Experimental results

compound & method & unit-cell volume \\
\hline
Cd (hexagonal close-packed, P63/mmc, 2 atoms per cell) & experiment & 43.16 Å³, or 21.58 Å³ per atom \\
NiSe2 (penroseite, pyrite type, Pa-3, 12 atoms per cell) & experiment & 212 Å³, or 17.67 Å³ per atom \\
CoSe (NiAs type, P63/mmc, 4 atoms per cell) & experiment & 60.48 Å³, or 15.12 Å³ per atom \\
RbC2N3 (Pbcm, 24 atoms per cell, diffraction) & experiment & 433.4 Å³, or 18.06 Å³ per atom \\
YbCu4Ni (cubic MgCu4Sn type (ordered AuBe5 derivative), F-43m, 24 atoms per cell, powder XRD) & experiment & 334.7 Å³, or 13.94 Å³ per atom \\
RbI (Fm-3m, Z = 4, 298 K) & experiment & 395.4 Å³, or 49.43 Å³ per atom \\
V3Co2H5C5N2O12 (Pna21, Z = 4, 295 K, diffraction) & experiment & 1345 Å³, or 11.59 Å³ per atom \\
LaMg (Pm-3m, 2 atoms per cell, diffraction) & experiment & 62.57 Å³, or 31.29 Å³ per atom \\
ScN (NaCl type, Fm-3m, Z = 4) & experiment & 91.43 Å³, or 11.43 Å³ per atom \\
ThO2 (cubic, Fm-3m, Z = 4) & experiment & 175.7 Å³, or 14.64 Å³ per atom \\
Pb5(VO4)3Cl (vanadinite, P63/m, Z = 2) & experiment & 677 Å³, or 16.12 Å³ per atom \\
Cd2Zn2F6S (pyrochlore, Fd-3m, Z = 8) & experiment & 1215 Å³, or 13.80 Å³ per atom \\
GaAsO4 (C2221, Z = 4, powder X-ray diffraction) & experiment & 355.2 Å³, or 14.80 Å³ per atom \\
KCl (Fm-3m, Z = 4, diffraction) & experiment & 249.2 Å³, or 31.15 Å³ per atom \\
EuF3 (β, LaF3 type (tysonite), P63/mmc, Z = 2) & experiment & 97.91 Å³, or 12.24 Å³ per atom \\
KAs4IO6 (P6/mmm, 12 atoms per cell, X-ray diffraction) & experiment & 221.5 Å³, or 18.45 Å³ per atom \\
C10H8IN3NiO (C2/m, Z = 4, 100 K, diffraction) & experiment & 1182 Å³, or 12.31 Å³ per atom \\
KZnF3 (cubic perovskite, Pm-3m, 5 atoms per cell) & experiment & 66.73 Å³, or 13.35 Å³ per atom \\
H4CN2O (P-421m, 16 atoms per cell, 81 K, diffraction) & experiment & 147.7 Å³, or 9.23 Å³ per atom \\
La2GeS5 (P21/c, 32 atoms per cell, diffraction) & experiment & 751 Å³, or 23.47 Å³ per atom \\
Pb (fcc, Fm-3m, 4 atoms per cell, 293 K) & experiment & 120.9 Å³, or 30.23 Å³ per atom \\
H9C4N2O3 (P21/c, 72 atoms per cell, 100 K, diffraction) & experiment & 624.1 Å³, or 8.67 Å³ per atom \\
CsI (CsCl type, Pm-3m, 2 atoms per cell) & experiment & 94.82 Å³, or 47.41 Å³ per atom \\
Zn3P3C6N2O12 (P212121, 104 atoms per cell, 298 K, diffraction) & experiment & 1505 Å³, or 14.47 Å³ per atom \\